Calculated properties

PBEsol predicts that B2 NiAl (at 7.5 GPa) (remark: without LO-TO splitting) has a top zone-centre optical mode of 328 cm^-1.

In experiments on FeS2 (Pnnm), the volume is 13.61 Å³/atom (diffraction). r2SCAN predicts that marcasite FeS2 (space group Pnnm) has an atomic volume of 13.5 Å^3/atom.

r²SCAN+U gives Li₇Cr₂O₆F₃ (space group No. 12) a ρ of 3.42 g/cm^3 and an E_hull (compound itself excluded from the hull) of 14 meV per atom.

LDA gives Co6Cu (space group R-3m) (+2% biaxial strain in the (0001) plane) a calculated band-gap energy of 0.00 eV.

MACE-MPA-0 (machine-learned potential) gives a Hf_Ta center in TaCuS₂ (space group No. 186) (1 in 8) a substitutional energy of -0.96 eV.

r2SCAN predicts that Eu₂Pd₅Au (space group No. 123) has a calculated band-gap energy of 0.00 eV.

PBEsol gives LuRh₂B₂ (space group No. 139) a magnetic moment per atom of 0.00 μB per atom.

PBEsol gives Ti3AuN (space group Cmcm) a ρ of 8.53 g/cm^3 and a density of states at the Fermi level of 0.74 per eV per atom.

HSE06 predicts that LiZn₂GaO₄ (space group No. 121) has a magnetic moment per atom of 0.00 μB per atom.

PET-OMAD-S (machine-learned potential) gives LiGaAs (space group P63/mmc) an enthalpy of formation of -0.30 eV atom⁻¹.

r²SCAN's bands fitted to HSE06's (with spin-orbit coupling) predicts that Sr₂ZnN₂ (space group No. 139) (temperature: 300, bands: hse06, carriers: holes, doping: 19) has a HSE06 band gap of the underlying bands, including spin–orbit coupling of 1.65 eV.

r²SCAN+U+rVV10 gives MnNbCl6 (space group R3) (remark: the magnetic order is undecided) a max. atomic moment of 4.44 μB and a Js of 0.23 T.

r²SCAN+rVV10 predicts that HgNiBr₄ (space group No. 166) has a mh* along the heaviest direction of 11.97 mₑ, a VB1–VB2 splitting at the VBM of 0.00 eV, a smallest vertical gap to the next band up among states near the conduction band edge of 0.13 eV and a smallest separation ΔE_min to the next band for near-edge hole states of 0.00 eV.

the Bethe-Salpeter equation (on r²SCAN's bands) predicts that K3PdCl5 (space group Pnma) has a BSE binding energy of the lowest singlet exciton of 2.634 eV, an energy difference ΔE between the first non-dark singlet state and the lowest singlet state of 1810 meV and an exciton singlet–triplet splitting of 587.4 meV.

r²SCAN+rVV10 predicts that HfBCl (space group No. 164) has an enthalpy of formation of -1.49 eV atom⁻¹.

PET-MAD-S 1.6+D3(BJ) (machine-learned potential) gives a 2D sheet of Sn₃S₄Se₂ (space group No. 12) (1 layer) a cleavage energy Ecl of 0.29 J/m².